Formula	Symmetry	System	Theory	Remark	Result	experimental value
SrBeF<sub>4</sub>	I4<sub>1</sub>/a	-	a hybrid's calculation of manganese's light (HSE06 ΔSCF on r²SCAN+U's structure, scaled to measurement)	-	energy of Mn²⁺'s emission 2.55 eV	-
Ti2InC	P63/mmc	-	HSE06 + SOC	-	undoped conductivity over relaxation time (300 K) 320 ×10¹⁸ per Ω m s; undoped conductivity over relaxation time (600 K) 330 ×10¹⁸ per Ω m s; undoped conductivity over relaxation time (900 K) 330 ×10¹⁸ per Ω m s	-
Sr<sub>2</sub>Au<sub>3</sub>Zn<sub>4</sub>Bi	P-4m2	-	r2SCAN meta-GGA	-	quadrupole coupling size (Bi) 561 MHz; highest NQR line (Bi) 93.5 MHz	-
B1 RbF	-	r2SCAN-optimized structure	B3LYP	-	computed band gap 7.9 eV	band gap = 10.3 eV (NaCl structure)
CrIrSbO6	P42nm	-	r²SCAN+U	-	electron density of states mass 7.3 m_e; effective density of conduction states at 300 K 5e+20 per cm³; distance to the next conduction band of its spin 0.00 eV; distance to the conduction bottom of the other spin 1.35 eV; hole mass 3.4 m_e; hole density of states mass 5.0 m_e	-
DyPt3B	P4mm	-	HSE06 hybrid DFT	-	undoped Seebeck coefficient (a, 300 K) 4 μV/K; undoped Seebeck coefficient (a, 600 K) 6 μV/K; undoped Seebeck coefficient (a, 900 K) 8 μV/K; undoped Seebeck coefficient (c, 300 K) -1 μV/K; undoped Seebeck coefficient (c, 600 K) -3 μV/K; undoped Seebeck coefficient (c, 900 K) -5 μV/K	-
PdVTe<sub>4</sub>	Cm	-	r²SCAN+rVV10	-	quadrupole coupling size (V) 3.67 MHz; highest NQR line (V) 0.785 MHz	-
Sr<sub>4</sub>(BO<sub>3</sub>)<sub>2</sub>(O<sub>2</sub>)	P-1	-	r2SCAN meta-GGA	-	mean Bader basin volume (Sr) 17.2 Å³; mean Bader basin volume (B) 1.7 Å³; mean Bader basin volume (O) 16.5 Å³	-
KTbS<sub>2</sub>	R-3m	holes in the valence band	HSE06 hybrid DFT	-	Seebeck coefficient at 900 K (doping 1e+18 per cm³) 716 μV/K; Seebeck coefficient at 900 K (doping 1e+19 per cm³) 518 μV/K; Seebeck coefficient at 900 K (doping 1e+20 per cm³) 323 μV/K; Seebeck coefficient at 900 K (doping 1e+21 per cm³) 153 μV/K	-
CrIrGa2	Fm-3m	(110) surface, 10.7 Å film	DFT-LDA	doubtful: it includes the strain energy of another functional's geometry	surface energy 1.7 J/m²	-
K2NiF4-type La<sub>2</sub>NiO<sub>4</sub>	-	-	GW (G0W0 from r²SCAN)	-	computed least direct gap 2.36 eV; computed band gap with spin-orbit coupling 2.01 eV; quasiparticle weight at valence top 0.71; quasiparticle weight at conduction bottom 0.81	band gap = 4.0 eV (K2NiF4 type)
orthorhombic-I HfO<sub>2</sub>	Pbca	-	r2SCAN meta-GGA	-	band edge's slope at 300 K (valence edge at a fixed lattice) 0.47 meV/K; band edge's zero point shift (valence edge at a fixed lattice) 281 meV; band edge's shift at 300 K (valence edge at a fixed lattice) 362 meV	-